Calculated properties

compound, space group, case, method, result, experiment
PdGeS₂Se, "C2/m, no. 12", "bromine substitutional on sulfur (2-fold site), 1 in 12", r2SCAN+rVV10, lattice parameter a 14.30 Å; unit-cell parameter b 3.535 Å; lattice parameter c 9.447 Å; mean dopant–neighbour distance over the 2 closest atoms 2.525 Å; change in cell volume per atom 1.364 %, -
TiZrThO₆, "Cm, no. 8", -, HSE, lattice parameter a 10.25 Å; unit-cell parameter b 3.889 Å; lattice parameter c 7.131 Å; theoretical density 6.284 g/cm^3; nearest-neighbor distance averaged over all atoms 1.992 Å; lattice angle β of the conventional cell 119.8 °, -
ThAg₂K₂S₄, "C2/m, no. 12", -, HSE, lattice parameter a 15.15 Å; unit-cell parameter b 4.183 Å; lattice parameter c 7.749 Å; theoretical density 4.736 g/cm^3; nearest-neighbor distance averaged over all atoms 2.751 Å; lattice angle β of the conventional cell 110.9 °, -
TiSrF₆, "R-3m, no. 166", -0.75% biaxial strain in the (0001) plane, r²SCAN, lattice parameter a 7.103 Å; lattice parameter c 7.014 Å; theoretical density 4.055 g/cm^3; nearest-neighbor distance averaged over all atoms 1.960 Å; min. Ti–1NN distance 1.865 Å; longest center-to-vertex distance in the Ti coordination polyhedron 1.865 Å, -
InYBa₂Te₅, "Cmc2₁, no. 36", -, r2SCAN0, lattice parameter a 4.551 Å; unit-cell parameter b 20.420 Å; lattice parameter c 14.319 Å, "a = 4.514, b = 20.087, c = 14.093 Å (153 K, diffraction, on the paper's own axes)"
Na2MnGe2Se6, I4/mcm, -, SCAN, lattice parameter a 7.821 Å; lattice parameter c 19.043 Å, "a = 7.772, c = 19.077 Å (153 K, diffraction)"
GaInN₂, "I-42d, no. 122", +0.5% biaxial strain in the (001) plane, r²SCAN, lattice parameter a 4.801 Å; lattice parameter c 9.320 Å; theoretical density 6.572 g/cm^3; nearest-neighbor distance averaged over all atoms 2.013 Å; min. Ga–1NN distance 1.963 Å; longest center-to-vertex distance in the Ga coordination polyhedron 1.963 Å, -
Sc3ZrCu2, P4/mmm, -1.2% biaxial strain in the (001) plane, r²SCAN, lattice parameter a 3.187 Å; lattice parameter c 11.20 Å; theoretical density 5.155 g/cm^3; nearest-neighbor distance averaged over all atoms 2.855 Å; min. Cu–1NN distance 2.785 Å; longest center-to-vertex distance in the Cu coordination polyhedron 2.794 Å, -